compound	unit cell volume (experimental) [Å³]
V2O3 (R-3c, hexagonal axes, 30 atoms per cell, diffraction)	297.4